KHg2Np3Cl12 (C2/m) / r2SCAN+U / formation energy: -1.85 eV per atom
Pd<sub>8</sub>BiSe<sub>2</sub> (#2) / r2SCAN meta-GGA / formation energy: -0.20 eV per atom
Nd<sub>3</sub>Ga<sub>3</sub>Ge<sub>2</sub>O<sub>10</sub>S<sub>3</sub> (#190) / B3LYP / formation energy: -2.32 eV per atom
ordered Pb<sub>2</sub>Cu<sub>2</sub>Te<sub>0.5</sub>S<sub>0.5</sub>Se<sub>2</sub> (#2) / r2SCAN meta-GGA / formation energy: -0.36 eV per atom
Cu2AuGaTe4 (I-42m) / r2SCAN+rVV10 / formation energy: -0.15 eV per atom
CaGd<sub>2</sub>S<sub>2</sub>F<sub>4</sub> (#139) / r2SCAN meta-GGA / formation energy: -3.62 eV per atom
CaPbSn2Te4 (P2/m) / r2SCAN meta-GGA / formation energy: -0.71 eV per atom
SrGe<sub>2</sub>Se<sub>3</sub> (#71) / revTPSS / formation energy: -0.82 eV per atom
MgCd<sub>2</sub>Al (#63) / r2SCAN meta-GGA (remark: doubtful: it includes the strain energy of another functional's geometry) / formation energy: 0.04 eV per atom
strontium tin oxide (#167) / r2SCAN meta-GGA / formation energy: -2.51 eV per atom
Sm<sub>2</sub>Mo<sub>2</sub>C<sub>3</sub> (#12) / r2SCAN meta-GGA / formation energy: -0.36 eV per atom
Ti<sub>3</sub>Pd<sub>3</sub>GeSi<sub>2</sub> (#189) / OFR2 / formation energy: -0.76 eV per atom
ordered Ta<sub>0.5</sub>Nb<sub>1.5</sub>CN (#187) / PBEsol+SOC (remark: doubtful: it includes the strain energy of another functional's geometry) / formation energy: -0.96 eV per atom
PmBi2PuO8 (C2/m) / r2SCAN meta-GGA / formation energy: -2.19 eV per atom
Hg<sub>7</sub>InS<sub>6</sub>Cl<sub>5</sub> (#2) / RPBE (remark: it relaxed far from the starting structure) / formation energy: -0.38 eV per atom
LaPd<sub>8</sub> (#139) / r2SCAN meta-GGA / formation energy: -0.35 eV per atom
Li<sub>2</sub>MgNpS<sub>4</sub> (#10) / r2SCAN meta-GGA / formation energy: -1.70 eV per atom
Hg<sub>3</sub>TeS<sub>2</sub> (#9) / r2SCAN+rVV10 / formation energy: -0.17 eV per atom
Co<sub>5</sub>AgAl<sub>6</sub> (#65) / DFT (PBEsol) / formation energy: -0.48 eV per atom
magnesium polonide (#186) / r2SCAN+rVV10 / formation energy: -0.73 eV per atom
ordered Sn<sub>0.5</sub>Ge<sub>0.5</sub>Te (#123) / r2SCAN meta-GGA / formation energy: -0.10 eV per atom
BiNbO<sub>5</sub> (#2) / r2SCAN+rVV10 / formation energy: -1.99 eV per atom
ZnAu<sub>2</sub>Cl<sub>8</sub> (#15) / r2SCAN+rVV10 / formation energy: -0.74 eV per atom
Cs<sub>2</sub>In<sub>2</sub>(Te<sub>4</sub>O<sub>10</sub>)(TeO<sub>3</sub>)<sub>2</sub> (#2) / r2SCAN meta-GGA / formation energy: -1.40 eV per atom
Pd<sub>2</sub>Ge (#129) / r2SCAN+SOC / formation energy: -0.48 eV per atom
Ti<sub>3</sub>V<sub>3</sub>Pb<sub>2</sub>O (#1) / DFT-LDA (remark: doubtful: it includes the strain energy of another functional's geometry) / formation energy: -0.62 eV per atom
Nb2Sn3S2Se8 (P3m1) / rev-vdW-DF2 / formation energy: -0.53 eV per atom
V<sub>2</sub>GaC MAX phase / r2SCAN meta-GGA / formation energy: -0.59 eV per atom
PtAs2 (Pa-3) / SCAN / formation energy: -0.70 eV per atom; vs measured: formation enthalpy = -175.7 kJ/mol (powder, 298 K, torsion effusion decomposition pressures)
MgCd2Hg2Te5 (Imm2) / DFT (PBEsol) / formation energy: -0.37 eV per atom
Ra<sub>8</sub>Ga<sub>8</sub>O<sub>19</sub> (#12) / HSE06 hybrid DFT / formation energy: -2.12 eV per atom
SrAgAs (P21/m) / r2SCAN meta-GGA / formation energy: -0.87 eV per atom